Simulation summary

When S7 Se1 V1 W3 in P3m1 (fixed NbW3S7Se cell) is calculated with revTPSS, the total magnetic moment per atom is 0.07 μ_B/atom. We ran r2SCAN on a (102) slab of Er1 Pt2 Si2 in I4/mmm and found that its specific surface energy is 1.43 J m-2. When Ba1 K2 Po2 in P-3m1 is calculated with r²SCAN+rVV10, the average volume per atom is 45.6 Å3/atom. We ran PBEsol on rutile SnO2 (at 3 GPa) and found that its average volume per atom is 12.1 Å3/atom. Measurements on SnO2 (P42/mnm) at ambient pressure find a volume of 11.92 Å³/atom (diffraction). When MAX-phase Ti2GeC is calculated with r²SCAN, from the optical spectrum, the free-carrier plasma energy is 4.68 eV. We ran r2SCAN on K2 La2 Se5 U1 in R-3m (remark: the magnetic order is undecided) and found that its highest magnetic moment on any atom is 2.68 μB, its spontaneous magnetization is 0.11 T, its Fermi-level spin polarization magnitude is 19 % and its min(E_non-FM) − EFM is 0.0 meV per magnetic atom. We ran r2SCAN on K1 O8 Sc1 W2 in P-3m1 and found that its formation energy from the elements is -2.69 eV per atom. When Li3 O4 Ta1 in P2/c (treated as non-magnetic) is calculated with r2SCAN, the formation energy from the elements is -2.71 eV per atom.